{"compound": "Sc4Ga3Sn", "space_group": "Imm2, no. 44", "method": "r2SCAN", "atomic volume [Å³/atom]": 20.9}
{"compound": "C18H10Cl2O2S2", "space_group": "P-1, no. 2", "system": "under 3 GPa pressure", "method": "r2SCAN+D3(BJ)", "atomic volume [Å³/atom]": 9.6, "observed": "C18H10Cl2O2S2 (P-1) at ambient pressure: volume = 11.20 Å³/atom (130 K, diffraction)"}
{"compound": "Cd3TeSe2", "space_group": "C2", "method": "MACE-MPA-0 (machine-learned potential)", "atomic volume [Å³/atom]": 28.4}
{"compound": "La4CoSn", "space_group": "C2/m, no. 12", "method": "r2SCAN", "atomic volume [Å³/atom]": 30.0}